DFT results

Crystal; Space group; Case; experiment; Functional; Result
RbNaCdF6; P312; +1.5% shear strain between [11-20] and [0001]; -; PBEsol; "density of electronic states g(E) within roughly 0.2 eV on either side of the Fermi level 1.217 states/eV per atom; energy relative to the unstrained structure 0.133 meV per atom; shear component of the stress tensor 0.153 GPa"
SnSTe; P63mc; -1% uniaxial strain along [1-100]; -; rVV10; "density of electronic states g(E) within roughly 0.2 eV on either side of the Fermi level 0.402 states/eV per atom; energy relative to the unstrained structure -0.006 meV per atom; uniaxial stress (+ tensile, − compressive) -0.132 GPa"
L12 CrPt3; -; +1.5% biaxial strain in the (110) plane; unstrained CrPt3 (Pm-3m): ordered moment = 2.88 μB (for Cr, polarized neutron diffraction); HSE06; "density of electronic states g(E) within roughly 0.2 eV on either side of the Fermi level 0.641 states/eV per atom; spin polarization near the Fermi level 21.90 %; largest local magnetic moment (spin contribution) 3.405 Bohr magnetons; energy relative to the unstrained structure -16.88 meV per atom; mean in-plane normal stress in the tension-positive convention 4.295 GPa"
Ta3Ti4; I4/mmm; -; -; MVS; density of electronic states g(E) within roughly 0.2 eV on either side of the Fermi level 1.819 states/eV per atom
Mn3FePt4; P2/m; on the lattice of Mn3FeNi4; -; PBEsol; "density of electronic states g(E) within roughly 0.2 eV on either side of the Fermi level 1.074 states/eV per atom; spin polarization near the Fermi level -1.91 %; largest local magnetic moment (spin contribution) 2.823 Bohr magnetons"
Hf2S3 (010); C2/m; 5.3 Å film; -; WC; density of electronic states g(E) within roughly 0.2 eV on either side of the Fermi level 0.513 states/eV per atom
V3NiGe2Si2; Pmm2; -; -; r²SCAN; density of electronic states g(E) within roughly 0.2 eV on either side of the Fermi level 0.574 states/eV per atom
PtPd3 (11-20); P-6m2; 6.8 Å film; -; optB88-vdW; density of electronic states g(E) within roughly 0.2 eV on either side of the Fermi level 1.931 states/eV per atom
Au2In3Sn2; I4mm; -; -; PBEsol; density of electronic states g(E) within roughly 0.2 eV on either side of the Fermi level 0.443 states/eV per atom
HfZrZnIn; I4/mmm; at 15 GPa; -; rVV10; density of electronic states g(E) within roughly 0.2 eV on either side of the Fermi level 0.737 states/eV per atom
Sr2Ag2Ga; C2/c; -; -; SOGGA; density of electronic states g(E) within roughly 0.2 eV on either side of the Fermi level 0.617 states/eV per atom
CoNiZn2; P4/mmm; -; -; PBEsol; "density of electronic states g(E) within roughly 0.2 eV on either side of the Fermi level 0.647 states/eV per atom; mean carrier speed at the Fermi energy 2.772 10⁵ m/s; Hill-averaged shear modulus G_H 75.91 GPa; Young's modulus (Voigt–Reuss–Hill average) 199.9 GPa; elastic stiffness constant C11 322.1 GPa; elastic stiffness constant C12 60.09 GPa"
hexagonal WC; -; +1.2% uniaxial strain along [1-100]; -; HSEsol; "density of electronic states g(E) within roughly 0.2 eV on either side of the Fermi level 0.095 states/eV per atom; energy relative to the unstrained structure 3.267 meV per atom; uniaxial stress (+ tensile, − compressive) 8.536 GPa"
TiPt2Si6; P-3m1; -; -; HSE06; density of electronic states g(E) within roughly 0.2 eV on either side of the Fermi level 0.300 states/eV per atom
Zr2NbNi2; Immm; -; -; optPBE-vdW; density of electronic states g(E) within roughly 0.2 eV on either side of the Fermi level 1.269 states/eV per atom
MnTe2; P63mc; -; MnTe2 (cubic, Pa-3): ordered moment = 5 μB (for Mn, 4.2 K); r2SCAN+rVV10; "density of electronic states g(E) within roughly 0.2 eV on either side of the Fermi level 0.429 states/eV per atom; spin polarization near the Fermi level 65.02 %; largest local magnetic moment (spin contribution) 3.653 Bohr magnetons"